Simulation summary

DFT-r2SCAN predicts that VRhSn in F-43m has a Kurtz–Perry effective second-harmonic generation coefficient d$_{KP}$ of 276 pm/V, a maximum SHG coefficient d for parallel pump and harmonic polarizations of 377 pm/V, a n of 5.464 and a Miller's delta of 0.011 pm/V.
DFT-r2SCAN predicts that sphalerite (ZnS) has a Kurtz–Perry effective second-harmonic generation coefficient d$_{KP}$ of 8.42 pm/V, a maximum SHG coefficient d for parallel pump and harmonic polarizations of 11.5 pm/V, a n of 2.33 and a Miller's delta of 0.097 pm/V. Measurements on it find a refractive index of 2.37 (at 589 nm).
DFT-r2SCAN predicts that MgInGaSe4 in I-4 has a Kurtz–Perry effective second-harmonic generation coefficient d$_{KP}$ of 24.5 pm/V, a maximum SHG coefficient d for parallel pump and harmonic polarizations of 33.5 pm/V and a Miller's delta of 0.188 pm/V.
DFT-r2SCAN gives Na$_{3}$AsS$_{3}$ in P2$_{1}$3 a Kurtz–Perry effective second-harmonic generation coefficient d$_{KP}$ of 0.36 pm/V, a maximum SHG coefficient d for parallel pump and harmonic polarizations of 0.49 pm/V, a n of 2.037 and a Miller's delta of 0.011 pm/V.
DFT-r2SCAN predicts that Zn4Si2O7(OH)2·H2O in Imm2 has a Kurtz–Perry effective second-harmonic generation coefficient d$_{KP}$ of 0.30 pm/V, a maximum SHG coefficient d for parallel pump and harmonic polarizations of 0.69 pm/V and a Miller's delta of 0.065 pm/V.
DFT-r2SCAN gives SrBi2Ta2O9 in Aea2 a Kurtz–Perry effective second-harmonic generation coefficient d$_{KP}$ of 4.19 pm/V, a maximum SHG coefficient d for parallel pump and harmonic polarizations of 6.85 pm/V and a Miller's delta of 0.060 pm/V.
DFT-r2SCAN gives KCaP3O9 in P-6c2 a Kurtz–Perry effective second-harmonic generation coefficient d$_{KP}$ of 0.02 pm/V, a maximum SHG coefficient d for parallel pump and harmonic polarizations of 0.03 pm/V and a Miller's delta of 0.011 pm/V.
DFT-r2SCAN gives half-Heusler HfCoBi in F-43m a Kurtz–Perry effective second-harmonic generation coefficient d$_{KP}$ of 115 pm/V, a maximum SHG coefficient d for parallel pump and harmonic polarizations of 157 pm/V, a n of 4.267 and a Miller's delta of 0.023 pm/V.
DFT-r2SCAN predicts that ZrCaGe$_{2}$O$_{7}$ in C2 has a Kurtz–Perry effective second-harmonic generation coefficient d$_{KP}$ of 1.09 pm/V, a maximum SHG coefficient d for parallel pump and harmonic polarizations of 1.53 pm/V and a Miller's delta of 0.077 pm/V.
DFT-r2SCAN predicts that barytocalcite barium calcium carbonate has a Kurtz–Perry effective second-harmonic generation coefficient d$_{KP}$ of 0.00 pm/V and a maximum SHG coefficient d for parallel pump and harmonic polarizations of 0.00 pm/V.
DFT-r2SCAN predicts that AsSe2 in C2 has a Kurtz–Perry effective second-harmonic generation coefficient d$_{KP}$ of 95.3 pm/V, a maximum SHG coefficient d for parallel pump and harmonic polarizations of 227 pm/V and a Miller's delta of 0.129 pm/V.
DFT-r2SCAN gives K2ZnBr4 in P21 a Kurtz–Perry effective second-harmonic generation coefficient d$_{KP}$ of 0.42 pm/V, a maximum SHG coefficient d for parallel pump and harmonic polarizations of 0.97 pm/V and a Miller's delta of 0.072 pm/V.